Computed values

According to HSE12s, Zr₂Se [P3̄m1] has a volume of 21.6 Å³ per atom. As measured, Zr2Se (Pnnm) has a volume of 19.98 Å³/atom (diffraction).
At the HISS level, Nb₂TiVO₈ [Cmmm] shows a volume of 10.9 Å³ per atom.
At the r2SCAN+rVV10 level, niobium oxydiiodide (NbOI₂) [C2] shows a volume of 27.1 Å³ per atom.
According to r2SCAN+rVV10, C12H14Cl8N2Sb2 [P-1] has a volume of 14.3 Å³ per atom. Experiment gives C12H14Cl8N2Sb2 (P-1) a volume of 14.87 Å³/atom (diffraction).
At the optB86b-vdW level, TaRuN₂ [Pmma] shows a volume of 10.2 Å³ per atom.
According to EAM (force field), Ta3Ni4 [I4/mmm] (+1% uniaxial strain along [100]) has a volume of 13.5 Å³ per atom.
According to DFT (r2SCAN), Zr₂Nb₄Mn₁₂Ga₉C₉ [C2/m] has a volume of 12.3 Å³ per atom.
At the hybrid DFT (HSE06) level, SrNbNO₂ [Ima2] shows a volume of 13.0 Å³ per atom.
At the MS-B86bl level, MgLaPd₂ [R3̄m] shows a volume of 21.8 Å³ per atom.
According to AM05, ordered GaAs₀.₈Sb₀.₂ [I4̄m2] has a volume of 23.9 Å³ per atom.
According to DFT (r2SCAN), Fe₃Ir₅ [Cmmm] has a volume of 13.6 Å³ per atom.
At the DFT (LDA) level, BaSr₂Ca₃As₆ [R32] shows a volume of 27.7 Å³ per atom.
At the DFT (r2SCAN) level, Pd₂Bi [Cmc2₁] shows a volume of 19.0 Å³ per atom.
At the optB88-vdW level, C11b Cr₂Al (+0.8% biaxial strain in the (110) plane) shows a volume of 12.6 Å³ per atom.
At the rigid-ion Morse (force field) level, SnSi₂O₆ [C222] (+2.4% biaxial strain in the (001) plane) shows a volume of 17.0 Å³ per atom.
At the r2SCAN+D3(BJ) level, C₃H₆N₈ [P1̄] (at 0.5 GPa) shows a volume of 8.1 Å³ per atom. Experiment gives C3H6N8 (P-1) at ambient pressure a volume of 8.57 Å³/atom (150 K, diffraction).